First-principles data

Calculations on cubic strontium difluoride with HSE06 hybrid DFT (remark: without LO-TO splitting) yield an ω_max(Γ) of 280 cm-1. In experiments on SrF2 (Fm-3m), the highest zone-centre phonon is 383 cm⁻¹ (fluorite, 300 K). With DFT (PBEsol), we obtain for zinc-blende SiGe (space group F-43m) (at 2 GPa) (remark: without LO-TO splitting) an ω_max(Γ) of 419 cm-1. As measured, Si0.5Ge0.5 (diamond-type random alloy, Fd-3m) has a highest zone-centre phonon of 490 cm⁻¹ (film, 300 K, Raman scattering). Calculations on zinc-blende ZnS (space group F-43m) with Stillinger-Weber (force field) (remark: without LO-TO splitting) yield an ω_max(Γ) of 473 cm-1. Experiment gives ZnS (F-43m) a highest zone-centre phonon of 278 cm⁻¹ (at 16 K, by Raman scattering). With r2SCAN meta-GGA, we obtain for Hf₂Pd (space group I4/mmm) (under biaxial strain of +1% in the (001) plane, other dimensions fixed) (remark: without LO-TO splitting) an ω_max(Γ) of 169 cm-1.